Computed values

Within hybrid DFT (HSE06), hexagonal TaTi6SiC4 (P-6m2, no. 187) is found to have an E_form of -0.85 eV per atom.
BiSnSbO6 (P312) was studied in DFT (r2SCAN), where its E_form equals -1.60 eV per atom.
Within r2SCAN+U, trigonal zinc iron neptunium oxide ZnFeNpO6 (P-31c, no. 163) is found to have an E_form of -2.10 eV per atom.
As measured, Na2S (Fm-3m) has a formation enthalpy of -365 kJ/mol (298 K, thermochemical tables). Within vdW-DF2, cubic sodium sulfide is found to have an E_form of -1.30 eV per atom.
Experimentally, BaZrO3 (Pm-3m) has a formation enthalpy of -1780 kJ/mol (298 K, Barin's thermochemical tables). cubic barium zirconate was studied in PET-MAD (a learned potential that was trained on r2SCAN), at its own relaxed structure and not DFT's, where its E_form equals -3.61 eV per atom.
Within DFT (r2SCAN), rhombohedral cadmium aluminum oxide Cd2Al2O5 (R3m, no. 160) is found to have an E_form of -2.18 eV per atom.
Within r2SCAN+rVV10, CsPdSe (C2/m) is found to have an E_form of -0.84 eV per atom.
orthorhombic CuRb2Br3Cl (Immm, no. 71) was studied in r2SCAN+rVV10, where its E_form equals -1.41 eV per atom.
tetragonal intermetallic V2Ir3Zn (P4/mmm, no. 123) was studied in OFR2 (remark: doubtful: it includes the strain energy of another functional's geometry), where its E_form equals -0.46 eV per atom.
orthorhombic LaMgNO (Pmc21, no. 26) was studied in hybrid DFT (HSE06), where its E_form equals -2.02 eV per atom.
Within DFT (r2SCAN), L21 FeRu2Si is found to have an E_form of -0.46 eV per atom.
Within DFT (PBEsol), monoclinic tantalum molybdenum nitride Ta3MoN4 (P2/m, no. 10) is found to have an E_form of -1.00 eV per atom.